Na2NiFeF7 (Imma, powder, for Fe, 4.2 K) was studied experimentally, and its ordered moment equals 4.9 μB.